First-principles data

According to r2SCAN with HSE06's shift, amorphous Hf84La16 oxynitride with 49% N (remark: a learned potential made the glass) has a calculated Tauc gap of 3.052 eV and a real part of the refractive index at 633 nm of 2.462.
At the r2SCAN level, tetragonal PtRhTi2 [P4/mmm] shows a spectral width of the indefinite-permittivity range of 0.00 eV and an average interband ε₂ between 800 and 2500 nm of 28.
At the r2SCAN level, hexagonal O9Si3TaTl [P-6c2] shows an average partial charge on thallium by Bader partitioning of 0.87 e, an average partial charge on tantalum by Bader partitioning of 3.15 e, an average partial charge on silicon by Bader partitioning of 3.34 e and an average partial charge on oxygen by Bader partitioning of -1.56 e.
According to r2SCAN with spin–orbit coupling, hole carriers in tetragonal HgMgTe2 [I-42d] has a peak thermoelectric power factor per relaxation time at 300 K of 6.5 ×10¹⁰ W/(m K² s), a peak thermoelectric power factor per relaxation time at 600 K of 19 ×10¹⁰ W/(m K² s) and a peak thermoelectric power factor per relaxation time at 900 K of 34 ×10¹⁰ W/(m K² s).
At the PBEsol level, PtAg2Cu4 [I4/mmm] shows an elastic stiffness constant C33 of 167.3 GPa, an elastic stiffness constant C44 of 69.61 GPa, a Poisson's ratio (Hill) of 0.361, an isotropic aggregate V_P of 4.373 km s⁻¹, a transverse sound velocity v_t of the polycrystalline aggregate of 2.042 km s⁻¹ and a Debye temperature derived from elastic moduli of 278.6 K.
According to r2SCAN with HSE06 band edges, Zr vacancy in Ba2Zr7O16 [R-3] (site 18f at 0.0 0.37 0.88, in the growth that favours it most) has a defect formation energy of the +4 charge state for E_F at the valence band edge of 2.27 eV, a defect formation energy of the +3 charge state for E_F at the valence band edge of 2.27 eV, a defect formation energy of the +2 charge state for E_F at the valence band edge of 3.39 eV, a defect formation energy of the +1 charge state for E_F at the valence band edge of 4.62 eV, a defect formation energy of the 0 charge state for E_F at the valence band edge of 5.85 eV and a defect formation energy of the -1 charge state for E_F at the valence band edge of 7.74 eV.
At the r2SCAN level, tetragonal Ag2Ca2F2SeTe [P4mm] (on the lattice of Sr2Ag2SeTeF2) shows a softest optical mode frequency at q = 0 (negative if unstable) of 32.83 cm⁻¹.
At the r2SCAN with HSE06 band edges level, a Ti dopant on an Al site in spodumene (AlLiO6Si2) shows a (0/+) CTL above the VBM of 4.13 eV, a (0/+) CTL below the CBM of 3.41 eV, a (−/0) CTL above the VBM of 6.19 eV, a (−/0) CTL below the CBM of 1.35 eV and a (3−/−) CTL above the VBM of 6.99 eV.
At the HSE06 level, a neutral Au vacancy in tetragonal AuBaGeIn2 [I4mm] (25-atom cell) shows a near-Fermi-level density of states (DOS, window half-width ≈ 0.4 eV) of 0.325 states/eV per atom.
According to r2SCAN, triclinic Au2PSr8 [P-1] has an electron count per formula unit in the interstitial region of 0.33.
At the r2SCAN level, hexagonal AuO2Rh [P6_3/mmc] shows a Fröhlich α (electrons) of 0.100, an e⁻ polaron binding energy of 6.8 meV, a polaron effective mass m*_p (electron) of 0.56 m₀ and an average LO phonon energy of 68 meV.
According to r2SCAN+rVV10, monoclinic Ca2Na3Te6U [C2/m] has a magnitude of m_s(U) with SOC of 1.53 Bohr magnetons.
At the r2SCAN+rVV10 level, a two-dimensional (2D) nanosheet of monoclinic AlCl6In [C2] (3 layers) shows an energy of cleavage of 0.20 J/m2.
At the r2SCAN+rVV10 level, Ca2IrZn [R3m] shows an unscreened plasma frequency of 4.09 eV, an rms electron group velocity at E_F of 5.14 ×10⁵ m/s, a λ × ρ_0 of 16.4 ×10⁻¹⁶ Ω m², a minimum plasma energy ħω_p of 3.90 eV, a plasma frequency along the direction where it is highest of 4.43 eV and a product of bulk resistivity and mean free path (ρ_0λ) along the optimal axis of 13.8 ×10⁻¹⁶ Ω m².
According to r2SCAN+rVV10, tetragonal Cl4Cs2I2Sn [I4/mmm] has an in-plane (ab) electron effective mass of 0.58 m₀ and an electron m* (∥ c) of 0.28 m₀.
At the HSE06 level, orthorhombic CaFe4O12Sr3 [Amm2] shows a calculated E_g (one spin channel) of 1.97 eV.
According to r2SCAN with spin–orbit coupling, monoclinic AuO8RbSe2 [C2/m] (remark: The holes are so heavy that they may hop rather than move in bands, which the calculation assumes) has a n_i at 900 K of 7.7e+15 cm^-3.
According to r2SCAN with HSE06 band edges, a Ni3Si/6H-SiC(0001) Schottky contact (remark: this method failed its lab check) has an electron barrier height of 1.35 eV and a hole barrier height of 1.56 eV.
As measured, MgSe3Zn2 (alloy, P63mc) has a thermal conductivity of 2.287 W/(m K) (295 K, photopyroelectric calorimetry). According to r2SCAN, monoclinic MgSe3Zn2 [Cc] (at 300 K) has a phononic part of the thermal conductivity of 11 W/(m K), a lattice contribution to thermal conductivity in the isotopically pure limit of 12 W/(m K), a lattice thermal conductivity at a grain size of 100 nm of 5.2 W/(m K), a thermal diffusivity α (lattice only) of 7.0 mm²/s, a heat capacity at constant volume (C_v) of 1.63 MJ/(m³ K) and a heat-capacity-weighted anharmonic phonon linewidth as a percentage of frequency of 0.85.
According to r2SCAN, orthorhombic AuCdEu [Pnma] has a bulk elastic modulus of 58 GPa.
At the HSEsol level, orthorhombic Br4Na2Pb [Cmmm] shows a calculated E_gap of 3.95 eV.
At the r2SCAN+rVV10 level, P-3m1 Ta2C(01-11) on Fm-3m Al(111) shows an ideal work of separation of 3.05 J/m2, a minimum distance across the interface d_min of 2.27 Å and a ΔΦ (Ta2C relative to Al) of 0.452 eV.
According to r2SCAN, Mg2PdCu2 [R-3m] has a Pd 4d partial density of states at the Fermi level per eV per Pd atom of 0.10 and a Cu 3d partial density of states at the Fermi level per eV per Cu atom of 0.061.
At the r2SCAN+rVV10 level, HgInPSe [R3m] shows an electric field gradient V_zz at Se of 8.03 ×10²¹ V/m² and an asymmetry parameter η of the Se EFG tensor of 0.00.
According to r2SCAN, Pd2Pt3B2 [C2/m] has an electric field gradient V_zz at Pd of -2.77 ×10²¹ V/m², an asymmetry parameter η of the Pd EFG tensor of 0.44, a magnitude of e²qQ/h at the Pd site of 44.2 MHz, a highest nuclear quadrupole resonance frequency of palladium of 12.8 MHz and an electric field gradient V_zz at B of 0.56 ×10²¹ V/m².
According to HSE06, rhombohedral CrNTi2 [R-3m] (remark: doubtful) has an atomic volume of 13.6 Å^3/atom.
At the r2SCAN with spin–orbit coupling level, B-Nb2O5 [C2/c] shows a hole-band spin splitting of 0.00 meV, a k-linear spin-splitting coefficient of the valence band of 0.00 eV Å, a spin splitting Δ_CB of 0.00 meV and a conduction-band spin-splitting constant α of 0.00 eV Å.
According to r2SCAN+rVV10, Fm-3m ZrN(100) on R-3m GeSb2Te4(0001) has a minimum distance across the interface d_min of 3.01 Å.
According to r2SCAN+rVV10, tetragonal HgSe4Ta28Te4 [I4/mmm] has an atomic volume of 19.7 Å^3/atom.
At the N12-SX level, tetragonal CSi5 [I-4m2] (+2.25% biaxial strain in the (001) plane, other dimensions held) (remark: doubtful) shows a calculated E_gap of 0.27 eV.
As measured, unstrained CoSn2 (I4/mcm) has a volume of 18.42 Å³/atom (diffraction). At the CHGNet 0.3.0 (machine-learned potential) level, tetragonal CoSn2 [I4/mcm] (+1.5% uniaxial strain along [110]) shows an atomic volume of 18.9 Å^3/atom.
At the r2SCAN+U level, monoclinic BiCrO3 [P2_1/c] shows an electron density-of-states effective mass of 2.3 m₀, an effective density of states in the conduction band at 300 K of 8.6e+19 cm^-3, a spacing of the two lowest conduction bands in the spin channel of the CBM of 0.38 eV, a hole mass of 2.4 m₀, a DOS effective mass m*_DOS (holes) of 2.5 m₀ and a valence band effective density of states N_v at 300 K of 9.9e+19 cm^-3.